At the PBE level, rock salt FLi (pressure: 5 GPa) shows an isotropic shear modulus μ (Hill approximation) of 57.92 GPa, an aggregate Young's modulus Y (VRH) of 142.4 GPa, a c11 of 151.6 GPa, a c12 of 55.51 GPa and a c44 of 65.62 GPa. When FLi (Fm-3m) at ambient pressure is measured, the Young's modulus is 91 GPa, the C11 is 112 GPa (293 K) and the C12 is 42 GPa (single crystal, 300 K). When FLi (NaCl structure, Fm-3m) at ambient pressure is measured, the C44 is 63.5 GPa (single crystal, 298 K, adiabatic, ultrasonic). When FLi (cubic, Fm-3m) at ambient pressure is measured, the shear modulus is 48 GPa (polycrystal, 293 K, isotropic average from single-crystal data).
According to r2SCAN+U, Co2Cs2O5 (space group Cmc2_1, no. 36) has an enthalpy of formation of -1.2 eV/atom.
According to PBEsol, an IrSi2Ti(010) slab (space group Pmc2_1, no. 26) (d_slab = 13.9 Å) has a WF of 4.8 eV.
According to r2SCAN, LiCaFeF6 (space group P42/m) has a volume per atom of 13 Å³ per atom.
At the GLLB-SC level, a 2D form of InSe (space group R3m, no. 160) (2L) shows an average electron effective mass of 0.18 m₀.
According to PBEsol, Sn2V (space group Fddd, no. 70) has a volumetric mass density of 8.13 g/cm^3 and a N(E_F) of 0.71 per eV per atom.
According to HSE06@PBE, antifluorite Na2Se (space group Fm-3m) (-2% biaxial strain in the (110) plane) has a computed direct band gap of 2.972 eV.
According to PET-MAD, anharmonic (SCPH), static frequency at 300 K, on a structure that the potential relaxed and DFT didn't, RbSiBO4 (space group F-43m) (temperature: 300) has a static SCPH frequency of the lowest zone-center optical mode at 300 K using an MLIP of 100 cm^-1.
At the PBEsol level, Al3O6Sc (space group R-3, no. 148) shows a low-frequency dielectric constant of 12.
According to HSE06, CuGaK2P2 (space group Ibam, no. 72) has a computed band gap of 1.0 eV.
At the PET-OMAD-S (machine-learned potential) level, CaIrSi3 (space group I4mm) (remark: without LO-TO splitting) shows a highest Γ-point phonon frequency of 391 cm^-1.
At the PBE level, Lu4Ni (space group P2_1/c, no. 14) shows a volume per atom of 25 Å³ per atom.
According to r2SCAN, CsLuO2 (space group R3, no. 146) has a low-frequency dielectric constant of 7.
According to r2SCAN, the (001) surface of RaNiSi (space group P4/nmm) (no spin) has a γ_surf of 0.3 J/m².
According to r2SCAN+D3, C2HN3Cl4 (space group P21/m) has a volumetric mass density of 1.74 g/cm^3.
At the r2SCAN level, Al5Hf (space group Cmmm, no. 65) shows an enthalpy of formation of -0.2 eV/atom.